Simulation summary

C₂H₃KN₈O₂ (P-1, #2)
functional: r2SCAN+rVV10
electron effective mass along a direction 8° from [001]: 1.3 m₀
effective electron mass at 20° to the [1−10] direction: 4.3 m₀
effective electron mass at 14° to the [110] direction: 10 m₀

Ni₂Mn (I4₁/amd, #141)
functional: r²SCAN
Mn 3d orbital occupancy per atom: 5.7
occupied Mn 3d band centre relative to EF: -2.45 eV
Ni 3d orbital occupancy per atom: 8.8
occupied Ni 3d band centre relative to EF: -2.00 eV

BeZr (Cmcm, #63)
functional: r²SCAN
C_abs/V of a small sphere in water (400–700 nm): 20 μm²/μm³
C_abs/V of a small sphere in water (700–1350 nm): 6.5 μm²/μm³

LuRu3B2 (P6/mmm)
functional: r²SCAN
Drude plasma frequency: 4.50 eV
rms Fermi velocity ⟨v_F²⟩^(1/2): 4.15 ×10⁵ m/s
λ × ρ0: 11.3 ×10⁻¹⁶ Ω m²
lowest plasma frequency ωp: 3.83 eV
largest principal plasma frequency: 5.60 eV
electrical resistivity times electron mean free path (ρ·λ) for transport along the best axis: 8.49 ×10⁻¹⁶ Ω m²

FeNiLaCaO₆ (Pc, #7)
functional: r²SCAN
highest magnetic moment on any atom: 2.76 μ_B
magnetic polarization J: 0.53 T
energy gain of the FM state over the most stable alternative spin configuration: 29 meV per magnetic atom

Nb6CrOsRu4 (Immm)
functional: PET-OMat-S (machine-learned potential)
bulk modulus K: 224 GPa

Ni₆LaSi₄ (P-6m2, #187), neutral nickel vacancy (12-fold site), 33-atom cell, from the pure elements
functional: MACE-MPA-0 (machine-learned potential)
ΔEf: 1.32 eV

Ti (10-10) [P6₃/mmc] on a Te (10-10) [P3₁21] substrate
functional: r2SCAN+rVV10
remark: this method failed a lab check: work of separation
work of interfacial separation: 3.17 J/m²

AuMgSrSi₂ (I-4m2, #119)
functional: LDA
volume: 19.5 Å³ per atom

Zn₂Au₈Si (Immm, #71)
functional: r²SCAN
Drude plasma frequency: 6.62 eV
rms Fermi velocity ⟨v_F²⟩^(1/2): 10.1 ×10⁵ m/s
λ × ρ0: 11.9 ×10⁻¹⁶ Ω m²
lowest plasma frequency ωp: 5.88 eV
largest principal plasma frequency: 7.19 eV
electrical resistivity times electron mean free path (ρ·λ) for transport along the best axis: 10.1 ×10⁻¹⁶ Ω m²

CrMgF₄ (C2/c, #15), at 300 K
functional: r2SCAN+U
lattice thermal conductivity along the a axis within a single 100 nm grain: 4.4 W m⁻¹ K⁻¹
b-axis κph within one 100 nm crystallite: 1.8 W m⁻¹ K⁻¹
lattice thermal conductivity along the c axis within a single 100 nm grain: 4.6 W m⁻¹ K⁻¹

Sm2Te3 (Pnma)
functional: r2SCAN+rVV10
shear modulus G: 30.0 GPa
E-modulus: 76.5 GPa
Poisson's coefficient ν: 0.28
density: 7.23 g/cm3
bulk modulus B: 56.3 GPa
elastic anisotropy index Aᵁ: 0.17
lab value: density 7.31 g/cm³ (orthorhombic)

Y₅Ge₁.₅Sn₁.₅ (P6₃/mcm, #193), random substitutional alloy
functional: r²SCAN
volume: 26.9 Å³ per atom

TaCo4B2 (Cmmm)
functional: r²SCAN
reflectivity (450 nm): 59 %
reflectivity (550 nm): 58 %
reflectivity (633 nm): 61 %
reflectivity (650 nm): 62 %

CrGa₂NiO₆ (C2/c, #15), at 600 K
functional: r2SCAN+U
lattice thermal conductivity along the a axis within a single 100 nm grain: 4.0 W m⁻¹ K⁻¹
b-axis κph within one 100 nm crystallite: 4.6 W m⁻¹ K⁻¹
lattice thermal conductivity along the c axis within a single 100 nm grain: 7.0 W m⁻¹ K⁻¹

Sn₂CdBeAs₄ (I-42m, #121)
functional: r2SCAN+rVV10 and r2SCAN
k²_max (thickness-shear mode): 0.0 %
highest transverse thin-film piezoelectric coefficient e31,f: 0.09 C m⁻²
maximum energy harvesting figure of merit: 0.1 GPa

DyCsSb₂Te₅ (Pnma, #62)
functional: r2SCAN+rVV10
shear modulus G: 15 GPa
E-modulus: 39 GPa

KCl (100) [Fm-3m] on a ZnSe₂ (100) [Pa-3] substrate
functional: r2SCAN+rVV10
work of interfacial separation: 0.258 J/m²
shortest distance across the interface: 3.28 Å
interface dipole (ID): -0.547 eV

CaMg2N2 (P-3m1), N vacancy
functional: the study of a defect in DD-RSH-CAM (with r2SCAN+rVV10's lattice and size correction)
EC − ED (DD-RSH-CAM): 0.05 eV
DD-RSH-CAM depth of the defect's deepest level from the nearer band edge: 1.20 eV

RbICl (P-1, #2), potassium incorporated on the rubidium sublattice, 1 in 10
functional: MACE-MPA-0 (machine-learned potential)
ΔE_sub: 0.04 eV

alpha-Fe
functional: revTPSS
volume: 10.9 Å³ per atom
lab value: volume 11.73 Å³/atom (diffraction)

SnZr₃O₈(100) surface (P-43m, #215), outermost layer 2 O, subsurface 2 Zr, from the bulk band edges
functional: r²SCAN
conduction band minimum below the vacuum level: 3.37 eV

AuAgPd₆ (P4/mmm, #123)
functional: r²SCAN
mean imaginary dielectric constant ε₂ due to interband transitions at wavelengths of 800 to 2500 nm: 33

Sr2MgRhO6 (I4/m), at 300 K
functional: r²SCAN
median mean free path (MFP) of heat-conducting phonons: 2.4 nm
median speed of heat-carrying phonons: 2.6 km s⁻¹
median phonon lifetime (heat-carrying modes): 1.3 ps

AgPd₃Ca₂ (R-3m, #166)
functional: r2SCAN+SOC
heat of formation: -0.62 eV per atom

K3Tl3ZnF8 (R-3m)
functional: r²SCAN
calculated lowest direct bandgap: 4.04 eV
calculated energy gap including spin-orbit interaction: 3.80 eV

LaOCl (001) [P4/nmm] on a Ti (10-10) [P6₃/mmc] substrate
functional: r2SCAN+rVV10
remark: an idealized interface; this method failed its lab check
inverse areal capacitance of the interface with ions free to relax: -1.1 m²/F
relaxed-ion EOT penalty: -0.4 Å

type-II clathrate Ge (Fd-3m, #227), interstitial hydrogen, in the growth that favours it most
functional: r2SCAN with HSE06 band edges
remark: further charges may be stable
formation energy with the Fermi level at midgap: 1.66 eV

CuNi₂Mg₃ (Cmmm, #65)
functional: r²SCAN
Ni 3d partial density of states at the Fermi level per eV per Ni atom: 0.60
Cu 3d partial density of states at the Fermi level per eV per Cu atom: 0.068

NbTaBaS₆ (P3, #143)
functional: r2SCAN+rVV10
volume: 24.4 Å³ per atom

Rh2Pt (Pnma)
functional: r²SCAN
Rh 4d orbital occupancy per atom: 8.2
occupied Rh 4d band centre relative to EF: -2.98 eV
Pt 5d orbital occupancy per atom: 8.8
occupied Pt 5d band centre relative to EF: -3.99 eV

La₂Ca₂Sb₂N (I4/mmm, #139)
functional: r2SCAN+rVV10
zz component of the Ca electric-field-gradient tensor in its principal axis system: -7.98 ×10²¹ V/m²
ηQ(Ca): 0.13
magnitude of the Ca quadrupole coupling constant: 7.87 MHz
highest zero-field quadrupole resonance frequency of the Ca nuclei: 1.68 MHz
zz component of the La electric-field-gradient tensor in its principal axis system: -11.2 ×10²¹ V/m²
ηQ(La): 0.00